First-principles data

NbP (space group I41md), dilute F solute on P's site by DFT-r2SCAN (remark: with a chemical potential of -1.6 eV for the replaced atom) => heat of solution with respect to the pure elemental solute -1.28 eV
C4H8N2O2Se (space group P-1), +3% uniaxial strain along [010], other dimensions held by HSE06+D3 (remark: doubtful: the differences between the cells may be largely numerical noise or rounding) => strain energy -0.076 meV per atom
PbTi4S8 (space group R-3m) by DFT-r2SCAN => net spin magnetisation including spin-orbit coupling 1.04 μB per formula unit
Ni2RhTe2 (space group P21/m) by DFT-r2SCAN => magnitude of the Rh spin magnetic moment with spin-orbit coupling 0.19 μB
AuO2Sr (space group C2/m, no. 12) by an optimally tuned hybrid (PBE-based) => tuned short-range Fock exchange fraction α 23.4 %, Wannier function spread (tuning orbital) 1.19 Å²
TiGeO4 (space group I-4m2) by DFT-r2SCAN => mean atomic volume 11.0 A^3/atom
monoclinic Li2O4S, 300 K by DFT-r2SCAN => wavenumber below which vibrational modes carry 90% of the heat current 162 cm^-1
GeN2Ti4 (space group Cmcm, no. 63) by DFT-r2SCAN => resistivity–mean free path product along the worst axis 35.8 ×10⁻¹⁶ Ω m²
ZnPtF6 (space group P-31c), at 300 K by DFT-r2SCAN => phononic part of the thermal conductivity 5.3 W/mK, isotopically pure κ_ph 5.3 W/mK, lattice thermal conductivity at a grain size of 100 nm 4.0 W/mK, lattice thermal diffusivity 1.9 mm²/s, isochoric heat capacity per unit volume 2.80 MJ/(m³ K), heat-capacity-weighted relative anharmonic linewidth (% of phonon frequency) 2.6
CuSr2Zn7 (space group P-4m2, no. 115) by DFT-r2SCAN => hyperbolic bandwidth 0.00 eV, interband ε_2 averaged over 800–2500 nm 37
K6WAs4 (space group P63mc) by r2SCAN+rVV10 => V_zz(W) 1.00 ×10²¹ V/m², asymmetry parameter of the electric field gradient at W 0.00
Ca5PbCl12 (space group C2/m) by r2SCAN+rVV10 => per-atom electron population of the occupied Pb(6s) states 2.0, centre of gravity of the occupied Pb 6s states with respect to the top of the valence band -5.70 eV, per-atom electron population of the occupied Pb(6p) states 1.3, per-atom electron population of the occupied Cl(3p) states 5.7, centre of gravity of the occupied Cl 3p states with respect to the top of the valence band -1.77 eV
AgMoBr6 (space group R-3) by r2SCAN+U+rVV10 => magnetisation μ_0M 0.055 T, spin polarization at E_F 100 %
sigma-Ta2Al (space group P42/mnm), +1% uniaxial strain along [100] by PET-MAD-S 1.6 (machine-learned potential) => strain energy 1.345 meV per atom, σ_uniaxial (tensile > 0) 2.538 GPa
Co8Ga (space group I4/mmm) by DFT-r2SCAN => mass per unit volume 8.99 g/cm³, energy relative to competing phases 23 meV per atom, E_coh 4.54 eV per atom, density of states at the Fermi level 0.59 per eV per atom
K3NdTb2S6 (space group C2/m) by r2SCAN+rVV10 (remark: 4f levels left out) => ΔE_hull 3 meV per atom, mass per unit volume 4.07 g/cm³
CeK2O8P2 (space group I41/amd, no. 141) by DFT-r2SCAN => shear modulus μ 22.8 GPa, Young's modulus of elasticity 61.9 GPa, Poisson ratio (ν) 0.36, mass per unit volume 3.25 g/cm³, bulk modulus B 73.1 GPa, universal anisotropic index 1.5 [measured: CeK2O8P2 (monoclinic, P21/c): bulk modulus = 52 GPa (high-pressure powder XRD)]
pyrite-type MgSe2, temperature: 600, bands: hse06, carriers: holes, doping: 19 by AMSET without the carriers' screening of phonons (r2SCAN's bands fitted to HSE06's, with spin-orbit coupling) => AMSET-calculated hole mobility μ_h at 600 K 12 cm2/V·s, hole drift mobility along the second-best axis at T = 600 K from AMSET 12 cm2/V·s, Fröhlich scattering fraction for holes in the impurity-free crystal at 600 K 96 %, 1/τ_POP (holes, pure crystal, 600 K) 168.2 per ps, hole mobility at p = 10¹⁹ cm⁻³ and 600 K (AMSET) 10 cm2/V·s, hole conductivity σ_p from AMSET (10¹⁹ holes/cm³, 600 K) 15 S/cm
BiTiRuO6 (space group P312) by DFT-HSE06 => ion-clamped dielectric constant 7.10, refractive index (RI) 2.67, Δn 0.145, below-gap reflectance 0.206, electronic polarisability 18.2 Å³ per formula unit
MgO9Zr4 (space group P4/n, no. 85) by DFT-HSE06 => calculated band gap 5.39 eV
RbCuCdSe2 (space group Cmme) by r2SCAN+rVV10 => ΔE_hull 41 meV per atom, E_coh 3.12 eV per atom, mass per unit volume 5.13 g/cm³
MoNbV2 (space group P4/mmm, no. 123), fixed V2NbFe cell by DFT-PBEsol (remark: without LO-TO splitting) => maximum zone-center phonon frequency (no LO-TO splitting) 324 cm^-1
Ga24In7P32Re (space group P-43m, no. 215) by r2SCANh => magnetic moment per atom 0.00 μ_B/atom
Pd5PtSc4 (space group C2/m, no. 12) by DFT-r2SCAN => resistivity–mean free path product along the worst axis 20.1 ×10⁻¹⁶ Ω m²